## rhombohedral ordered ScSb0.5As0.5 (#166)
LAK results
density of states within about 0.2 eV of the Fermi level: 0.149 states/eV per atom

## rhombohedral ordered Hg0.25Zn0.75S0.75Se0.25 (#160)
r2SCAN results
density: 5.442 g/cm³
mean distance to the nearest neighbour: 2.388 Å
lattice constant a: 7.915 Å
lattice constant c: 9.649 Å
mean distance from the Hg site to its 4 nearest neighbours: 2.557 Å

## Cu2Si2S3O3 (Pmm2)
HSE06+D3(BJ) results
remark: doubtful
computed band gap: 1.11 eV

## Ag2ZnSnTe2S2 (Fmm2), (010) surface, ending in ZnSnS2 over Te
r2SCAN+rVV10 results
work function: 5.49 eV

## AuTaS2 (P-6m2)
r2SCAN results
energy of formation: -0.90 eV per atom

## triclinic SiAsS (#2)
r2SCAN+rVV10 and r2SCAN results
strongest infrared line: 431 cm-1
strongest infrared line's intensity: 766 km/mol
total infrared intensity: 1061 km/mol
highest polar longitudinal frequency: 550 cm-1

## orthorhombic CuPt2NiAl4 (#65)
PBEsol results
volume: 13.3 Å³ per atom

## trigonal ordered HfAs0.75P0.25 (#164)
r2SCAN results
plasma frequency: 3.04 eV
rms Fermi velocity: 5.16 ×10⁵ m/s
resistivity times mean free path: 30.1 ×10⁻¹⁶ Ω m²
lowest plasma frequency: 2.29 eV
highest plasma frequency: 3.35 eV
resistivity times mean free path along best axis: 25.1 ×10⁻¹⁶ Ω m²

## hexagonal HfZr5Ga3 (#193)
r2SCAN results
colour CIELAB (L*): 76
colour CIELAB (a*): -1
colour CIELAB (b*): -1
colour CIELAB (C*): 1

## Tl on InAlAs2(110)
r2SCAN results
interface energy: 0.51 J/m²

## trigonal CaOs2O6 (#162)
r2SCAN results
sizes of spin moments (with spin-orbit coupling, Os): 1.15 μB

## orthorhombic Zr6RuO (#26)
r2SCAN results
bulk modulus: 120 GPa

## trigonal GaGeSe3 (#162)
r2SCAN+rVV10 results
electron density of states mass: 0.13 m_e
effective density of conduction states at 300 K: 1.1e+18 per cm³
distance to the next conduction band: 0.30 eV
hole mass: 1.0 m_e
hole density of states mass: 5.1 m_e
effective density of valence states at 300 K: 2.9e+20 per cm³

## tetragonal WIn2OF5 (#107)
PET-OMat-S (machine-learned potential) results
volume: 20.9 Å³ per atom

## orthorhombic ordered AlP0.2As0.6Sb0.2 (#44)
HSE06 results
energy of formation: -0.55 eV per atom

## tetragonal BaMg2IrAl (#123)
r2SCAN results
electrons per atom (filled shells, Ba 5p): 6.0
band centre from the Fermi level (filled shells, Ba 5p): -14.30 eV
electrons per atom (filled shells, Ir 5d): 8.6
band centre from the Fermi level (filled shells, Ir 5d): -2.74 eV
electrons per atom (filled shells, Al 3p): 2.8
band centre from the Fermi level (filled shells, Al 3p): -2.25 eV

## orthorhombic ordered Ga0.5Al0.5N (010) surface (#26)
r2SCAN results
surface energy: 1.93 J/m²

## hexagonal SmRhIn (#189)
r2SCAN results
density: 9.33 g/cm³
energy above competing phases: 6 meV/atom
states at Fermi level: 0.66 per eV per atom

## cuprite cuprous oxide, nitrogen–nitrogen defect pair (NO–NO)
HSE06 results
remark: shallow levels aren't counted
highest stable charge: 1 e
lowest stable charge: -2 e

## Mg2Ti (P-3m1)
r2SCAN results
interband ε2 (0.5 eV): 77
interband ε2 (0.75 eV): 66
interband ε2 (1 eV): 41
interband ε2 (1.25 eV): 55
interband ε2 (1.5 eV): 63
interband ε2 (2 eV): 21

## trigonal CaMgBe2H8 (#147)
r2SCAN results
electron mass (in the ab plane): 0.72 m_e
electron mass (along c): 2.0 m_e

## orthorhombic TiFeSi2 (#71)
r2SCAN results
volume: 12.8 Å³ per atom
experiment: TiFeSi2 (Pbam): volume 13.05 Å³/atom (diffraction)

## orthorhombic SrMg2Ni (#63)
r2SCAN results
elastic constant (C11): 57.8 GPa
elastic constant (C12): 25.6 GPa
elastic constant (C13): 35.5 GPa
elastic constant (C22): 43.9 GPa
elastic constant (C23): 21.8 GPa
elastic constant (C33): 66.5 GPa

## monoclinic BiSc6Se3 (#11)
r2SCAN results
states at the Fermi level: 0.64 per eV per atom